Computed values

- ZnNi₄Zr in F4̄3m, cubic: DFT-r2SCAN orientation-averaged linear expansion coefficient α(300 K) 10.6 ×10⁻⁶ K⁻¹, average linear thermal expansion coefficient between 300 and 1000 K 11.3 ×10⁻⁶ K⁻¹, coefficient of thermal expansion at room temperature in the full quasiharmonic approximation 11.2 ×10⁻⁶ K⁻¹, electronic thermal expansion coefficient αel 0.1 ×10⁻⁶ K⁻¹, mode-averaged Grüneisen parameter ⟨γ⟩ at room temperature 1.88, isochoric temperature derivative of pressure at room temperature 5.8 MPa/K
- B20 RuGe in P2₁3, cubic: DFT-r2SCAN orientation-averaged linear expansion coefficient α(300 K) 6.9 ×10⁻⁶ K⁻¹, average linear thermal expansion coefficient between 300 and 1000 K 7.3 ×10⁻⁶ K⁻¹, coefficient of thermal expansion at room temperature in the full quasiharmonic approximation 7.2 ×10⁻⁶ K⁻¹, mode-averaged Grüneisen parameter ⟨γ⟩ at room temperature 1.41, isochoric temperature derivative of pressure at room temperature 3.8 MPa/K, volumetric expansion from zero-point vibrations relative to the static lattice 0.29 % of volume
- Pd₂La₂O₅ in P4₂/m, tetragonal: DFT-r2SCAN orientation-averaged linear expansion coefficient α(300 K) 8.7 ×10⁻⁶ K⁻¹, average linear thermal expansion coefficient between 300 and 1000 K 9.8 ×10⁻⁶ K⁻¹, coefficient of thermal expansion at room temperature in the full quasiharmonic approximation 9.1 ×10⁻⁶ K⁻¹, mode-averaged Grüneisen parameter ⟨γ⟩ at room temperature 1.51, isochoric temperature derivative of pressure at room temperature 3.6 MPa/K, volumetric expansion from zero-point vibrations relative to the static lattice 0.62 % of volume
- Al₃Ir in P6₃/mmc, hexagonal: DFT-r2SCAN orientation-averaged linear expansion coefficient α(300 K) 8.5 ×10⁻⁶ K⁻¹, average linear thermal expansion coefficient between 300 and 1000 K 9.3 ×10⁻⁶ K⁻¹, coefficient of thermal expansion at room temperature in the full quasiharmonic approximation 8.9 ×10⁻⁶ K⁻¹, mode-averaged Grüneisen parameter ⟨γ⟩ at room temperature 1.73, isochoric temperature derivative of pressure at room temperature 4.1 MPa/K, volumetric expansion from zero-point vibrations relative to the static lattice 0.49 % of volume
- V₃GeC in Cmcm, orthorhombic: DFT-r2SCAN orientation-averaged linear expansion coefficient α(300 K) 8.6 ×10⁻⁶ K⁻¹, coefficient of thermal expansion at room temperature in the full quasiharmonic approximation 9.2 ×10⁻⁶ K⁻¹, electronic thermal expansion coefficient αel 0.2 ×10⁻⁶ K⁻¹, mode-averaged Grüneisen parameter ⟨γ⟩ at room temperature 1.80, isochoric temperature derivative of pressure at room temperature 5.2 MPa/K, volumetric expansion from zero-point vibrations relative to the static lattice 0.58 % of volume
- sphalerite zinc selenide: DFT-r2SCAN orientation-averaged linear expansion coefficient α(300 K) 7.9 ×10⁻⁶ K⁻¹, average linear thermal expansion coefficient between 300 and 1000 K 8.4 ×10⁻⁶ K⁻¹, coefficient of thermal expansion at room temperature in the full quasiharmonic approximation 8.2 ×10⁻⁶ K⁻¹, mode-averaged Grüneisen parameter ⟨γ⟩ at room temperature 0.88, isochoric temperature derivative of pressure at room temperature 1.5 MPa/K, volumetric expansion from zero-point vibrations relative to the static lattice 0.41 % of volume [experimental value: linear thermal expansion coefficient = 7 10⁻⁶/K (300 K), Grüneisen parameter = 0 (zincblende, low-temperature limit, from thermal expansion)]
- C40 tantalum disilicide: DFT-r2SCAN orientation-averaged linear expansion coefficient α(300 K) 7.2 ×10⁻⁶ K⁻¹, average linear thermal expansion coefficient between 300 and 1000 K 7.9 ×10⁻⁶ K⁻¹, coefficient of thermal expansion at room temperature in the full quasiharmonic approximation 7.4 ×10⁻⁶ K⁻¹, mode-averaged Grüneisen parameter ⟨γ⟩ at room temperature 1.63, isochoric temperature derivative of pressure at room temperature 4.1 MPa/K, volumetric expansion from zero-point vibrations relative to the static lattice 0.46 % of volume [experimental value: linear thermal expansion coefficient = 8.9 10⁻⁶/K (293 to 1273 K)]
- Cr in Im-3m: DFT-r2SCAN orientation-averaged linear expansion coefficient α(300 K) 12.2 ×10⁻⁶ K⁻¹, average linear thermal expansion coefficient between 300 and 1000 K 13.1 ×10⁻⁶ K⁻¹, coefficient of thermal expansion at room temperature in the full quasiharmonic approximation 12.9 ×10⁻⁶ K⁻¹, electronic thermal expansion coefficient αel -0.1 ×10⁻⁶ K⁻¹, mode-averaged Grüneisen parameter ⟨γ⟩ at room temperature 1.31, isochoric temperature derivative of pressure at room temperature 3.7 MPa/K [experimental value: linear thermal expansion coefficient = 4.9 10⁻⁶/K (298 K, CRC Handbook value), Grüneisen parameter = 1.5 (bcc)]